First-principles data

Calculations on ThIrSi3 (I4mm) with DFT-r2SCAN yield a resistivity at 300 K of 41 μΩ cm.
Calculations on a substitutional antimony impurity neighboring a substitutional aluminum impurity in Si-I with DFT-HSE06 yield a binding energy (positive if they attract) (Al_Si(-1) + Sb_Si(+1) → Al_Si–Sb_Si(0)) of 0.65 eV.
With r2SCAN+rVV10, we obtain for AgInSiSe4 (I-4) (at 600 K) a median free path (heat carriers) of 32 nm, a median speed (heat carriers) of 1.8 km/s and a median lifetime (heat carriers) of 17 ps.
With DFT-HSE06, we obtain for Ca2Ta2VO8 (C2/c) a calculated band gap of 2.7 eV.
Calculations on Rb3NbO4 (I-42m) with GW (G0W0@PBEsol) yield a calculated smallest direct gap of 5.100 eV.
Calculations on an arsenic vacancy defect in alpha-BaZn2As2 (4c lattice site at (0.35, 0.25, 0.04) in reduced coordinates) with r2SCAN with HSE06 band edges (remark: further charges may be stable) yield a unpaired electrons (charge +1) of 0.00, a unpaired electrons (charge -1) of 0.00 and a unpaired electrons (charge -2) of 1.
Calculations on a Sr2MgReO6(101) slab (I4/m) (outermost layer half a plane of Mg, subsurface O) with DFT-r2SCAN yield a work function of 2.2 eV.
Calculations on TlHfS2Cl (P21/m) (uniaxial strain ε = +1.5% along [010]) with DFT-r2SCAN yield a volume of 27 Å³ per atom.
Calculations on a carbon-for-phosphorus substitution in CaIn2P2 (P63/mmc) with DFT-HSE06 yield a transition level above valence band (0/-1) of 0.01 eV and a transition level below conduction band (0/-1) of 1.11 eV.
Calculations on alpha-PbO2 (Pbcn) (300 K) with DFT-r2SCAN yield a lattice thermal conductivity of 8.7 W/(m K), an isotopically pure lattice thermal conductivity of 8.7 W/(m K), a lattice thermal conductivity in 100 nm grains of 5.6 W/(m K), a lattice thermal diffusivity of 3.5 mm²/s, an isochoric heat capacity of 2.47 MJ/(m³ K) and a heat capacity weighted anharmonic linewidth percent of frequency of 1.8.
With DFT-r2SCAN, we obtain for V5Cr4Au (P4/mmm) a log moment slope with log volume of 3.60 and a hydrostatic bulk modulus of 135 GPa.
With r2SCAN+rVV10, we obtain for a PbSbO2I(110) slab (I4mm) a surface energy of 0.4 J/m².
With r2SCAN+U, we obtain for Mg3FeO4 (P21/m) a shear modulus of 96.6 GPa, a Young's modulus of 242 GPa, a Poisson ratio of 0.25, a density of 4.19 g/cm³, a hydrostatic bulk modulus of 158 GPa and a universal anisotropy index of 0.36. Experimentally, Mg3FeO4 (alloy, Fm-3m) has a bulk modulus of 162 GPa (X-ray diffraction in a diamond anvil cell at 300 K).
Calculations on LiBa3Re2O9 (P-3m1) with DFT-r2SCAN yield a nearest neighbours (Re–O) of 1.88 Å, a nearest neighbours (Li–O) of 2.18 Å and a nearest neighbours (Ba–O) of 2.83 Å.
Calculations on C13H13BrCuN2O2 (P-1) with r2SCAN+rVV10 shifted to the HSE06 gap yield a refractive index at 589 nm (at 21° from a) of 1.67, a refractive index at 589 nm (at 47° from c) of 2.05 and a refractive index at 589 nm (at 38° from b) of 2.60.
Calculations on La2MgRh5B2 (P4/mbm) with DFT-r2SCAN yield a unscreened plasma energy of free electrons of 3.96 eV, a least unscreened plasma energy over polarisations of 3.43 eV, a lowest plasmon of 12.70 eV, a sunlight absorbed by an opaque piece of 46 %, a daylight through a 10 nm film of 30 % and a width of hyperbolic range of 0.00 eV.
Calculations on O vacancy in Sr3(BO3)P (P63/mmc) (in the growth that favours it most) with r2SCAN with HSE06 band edges yield a formation energy with Fermi level at valence band top (charge +2) of -0.30 eV, a formation energy with Fermi level at valence band top (charge +1) of 0.20 eV, a formation energy with Fermi level at valence band top (charge 0) of 1.29 eV, a formation energy with Fermi level at valence band top (charge -1) of 4.34 eV and a formation energy with Fermi level at valence band top (charge -2) of 7.73 eV.
Calculations on Pm on Sr's site in Sr3Mg2Cu2As4 (P-3m1) (site 1a at 0 0 0) with r2SCAN with HSE06 band edges yield a zero phonon line (hole capture at charge 0) of 0.66 eV, a relaxation energy (hole capture at charge 0) of 0.09 eV, an emission peak if radiative (hole capture at charge 0) of 0.56 eV and an emission width at 300 K (hole capture at charge 0) of 0.16 eV.
Calculations on Sr2Ni4Ga3 (Cmce) with DFT-r2SCAN yield a unscreened plasma energy of free electrons of 3.23 eV, a least unscreened plasma energy over polarisations of 3.08 eV, a lowest plasmon of 13.11 eV, a plasmonic quality −ε1/ε2 at 633 nm of 0.34, a sunlight absorbed by an opaque piece of 39 % and a daylight through a 10 nm film of 30 %.
Calculations on BaCuGa (P63/mmc) with DFT-r2SCAN yield a density of 5.60 g/cm³, an energy above competing phases of 113 meV/atom, a cohesive energy of 3.15 eV/atom and a states at Fermi level of 0.79 per eV per atom.
With DFT-r2SCAN, we obtain for Sc6Co16Si7 (Fm-3m) a vibrational free energy (50 K) of 44 meV/atom, a vibrational free energy (100 K) of 43 meV/atom, a vibrational free energy (200 K) of 32 meV/atom, a vibrational free energy (298 K) of 11 meV/atom, a vibrational free energy (600 K) of -93 meV/atom and a vibrational free energy (1000 K) of -290 meV/atom.
Calculations on Ti2Pt9Ga (P4/mmm) with DFT-r2SCAN yield an elastic constant (C11) of 355 GPa, an elastic constant (C12) of 199 GPa, an elastic constant (C13) of 198 GPa, an elastic constant (C33) of 347 GPa, an elastic constant (C44) of 113 GPa and an elastic constant (C66) of 128 GPa.
Calculations on AgPdTeO6 (P-31c) with DFT-r2SCAN (remark: has imaginary modes; may be too low, without LO-TO splitting) yield a highest phonon frequency of 651 cm-1.
With SevenNet-0 (machine-learned potential), we obtain for Ga substituting for Zn in Sc2ZnO4 (Fd-3m) (1 in 4) a substitution energy of 0.4 eV.
With r2SCAN+rVV10 with HSE06 band edges, we obtain for TiO2(101) (P42/mnm) covered by rhombohedral MgB9N(0001) a valence offset (film less substrate) of 1.98 eV and a conduction offset (film less substrate) of 0.96 eV.
With DFT-HSE06, we obtain for InGa2AlP4 (P-42m) a calculated band gap of 2.3 eV.
Calculations on Li3CuO3 (P42/mnm) with DFT-r2SCAN yield a bulk over shear modulus of 2.29, a longitudinal sound speed of 6.43 km/s, a transverse sound speed of 3.38 km/s, a mean sound speed of 3.78 km/s, a Debye temperature of 530 K and a minimum lattice thermal conductivity of 1.6 W/(m K).
With DFT-r2SCAN, we obtain for MgZnGa5 (P4/mmm) a nearest neighbours (Zn–Ga) of 2.63 Å and a nearest neighbours (Mg–Ga) of 2.88 Å.
With r2SCAN+U, we obtain for La2CoPtO6 (P21/c) (600 K) a cubic forces at classical thermal displacements percent of harmonic of 24, a four phonon percent of heat carrying phonons scattering of 10 and a tunnelling percent of conductivity of 21.
Calculations on tetragonal ZnGeAs2(110) covered by tetragonal CuGaSe2(110) with DFT-HSE06 (remark: not checked against measurements) yield a valence offset (film less substrate) of -0.37 eV and a conduction offset (film less substrate) of -0.04 eV.
Calculations on CsNi25Sn5Te10 (P4/mmm) with r2SCAN+rVV10 (remark: the magnetic order is undecided) yield a largest atomic moment of 0.18 μB, a magnetisation of 0.04 T, a size of the spin polarisation at Fermi level of 1 % and a lead of parallel spins over the best other order of 0.0 meV per magnetic atom.
With HSE06+SOC, we obtain for holes in Ca6HfO8 (Fm-3m) a highest power factor over relaxation time (300 K) of 16 ×10¹⁰ W/(m K² s), a highest power factor over relaxation time (600 K) of 26 ×10¹⁰ W/(m K² s) and a highest power factor over relaxation time (900 K) of 31 ×10¹⁰ W/(m K² s).